{"compound": "emplectite BiCuS2", "system": "(102) surface plane", "method": "r²SCAN+rVV10", "γ_surf [J/m2]": 0.54}
{"compound": "Cu2InAlSe4", "space_group": "I-42m, #121", "system": "H_i", "method": "HSE06", "(-1/+1) CTL above the VBM [eV]": 0.88, "(-1/+1) CTL below the CBM [eV]": 0.30}
{"compound": "Y3Ru2Sn7", "space_group": "Cmmm, #65", "method": "r²SCAN", "E_f [eV/atom]": -0.46}
{"compound": "BaMgPF", "space_group": "P4/nmm, #129", "method": "r²SCAN+rVV10", "a-axis length [Å]": 4.300, "c-axis lattice parameter [Å]": 9.435, "crystallographic density Dx [g/cm3]": 4.027, "avg. NN distance rNN [Å]": 2.609, "measured": "a = 4.31, c = 9.503 Å (LaOAgS-type (1111) tetragonal, 293 K, powder XRD)"}
{"compound": "V2CrGa2", "space_group": "C2/m, #12", "method": "r²SCAN", "mean atoms-in-molecules (AIM) charge on V [e]": 0.56, "mean atoms-in-molecules (AIM) charge on Cr [e]": 0.18, "mean atoms-in-molecules (AIM) charge on Ga [e]": -0.65}
{"compound": "Ca2MgCu3Ga4", "space_group": "P-4m2, #115", "method": "r²SCAN", "mean atoms-in-molecules (AIM) charge on Ca [e]": 1.39, "mean atoms-in-molecules (AIM) charge on Mg [e]": 1.48, "mean atoms-in-molecules (AIM) charge on Cu [e]": -0.67, "mean atoms-in-molecules (AIM) charge on Ga [e]": -0.56}
{"compound": "PtGeS4", "space_group": "P2/m, #10", "method": "r²SCAN+rVV10 shifted to the HSE06 gap", "computed excess of the optical onset over the energy gap [eV]": 0.35, "photon energy hν at the 10 per micron onset of direct absorption [eV]": 2.36, "direct optical absorption coefficient α at λ = 589 nm [per μm]": 0.00, "theoretical maximum power conversion efficiency of a 0.5 μm thick solar cell from direct absorption [%]": 15.5}
{"compound": "Ba3MnHf2O9", "space_group": "P-3m1", "method": "r²SCAN+U and HSE06", "high-frequency dielectric constant ε∞": 4.88, "ionic contribution to the dielectric constant": 23.4, "refractive index": 2.21, "birefringence Δn": 0.008, "sub-gap reflectivity R": 0.142, "electronic polarizability volume [Å³ per formula unit]": 27.4}
{"compound": "Nb2Re3", "space_group": "C2/m, #12", "method": "BLYP", "N(E) within ~0.2 eV of EF [states/eV per atom]": 0.858}
{"compound": "amorphous Sb30Ge17Te34Se19", "method": "r²SCAN with HSE06's shift", "remark": "a learned potential made the glass", "n(1550 nm)": 4.613}
{"compound": "HgC4N2H4Br2", "space_group": "Imma, #74", "method": "r²SCAN", "band gap Eg neglecting spin-orbit coupling (r2SCAN) [eV]": 2.18}
{"compound": "BaRuIn3", "space_group": "R-3m, #166", "system": "Ag_Ru, 1/7 substitution", "method": "HISS", "N(E) within ~0.4 eV of EF [states/eV per atom]": 0.372}
{"compound": "K3NpO4(OH)2", "space_group": "Pccn, #56", "method": "r²SCAN shifted to the HSE06 gap", "static refractive index n(0)": 1.74, "high-frequency dielectric constant ε∞": 3.04, "refractive index n (λ = 589 nm)": 1.78, "optical birefringence (λ → ∞)": 0.098, "birefringence at 589 nm": 0.104, "Abbe value": 29}
{"compound": "LaFeGe2O7", "space_group": "P21/c, #14", "method": "r²SCAN+U shifted to the HSE06 gap", "n (λ = 589 nm, E at 56° to a)": 1.90, "refractive index at 28° from [001] at a wavelength of 589 nm": 1.93, "refractive index for 589 nm light polarised parallel to the b-axis": 2.00}
{"compound": "Ta5Tc4Os", "space_group": "P4/mmm", "method": "r²SCAN", "unscreened intraband plasma energy [eV]": 4.47, "smallest principal Drude plasma energy ħω_p [eV]": 3.71, "lowest plasmon frequency [eV]": 15.91, "solar absorptance αs (opaque) [%]": 44, "visible light transmittance of a 10 nm film [%]": 9, "width of the hyperbolic region [eV]": 0.00}
{"compound": "Ba4AuZn", "space_group": "P4/mmm, #123", "method": "r²SCAN+rVV10", "E_f [eV/atom]": -0.33}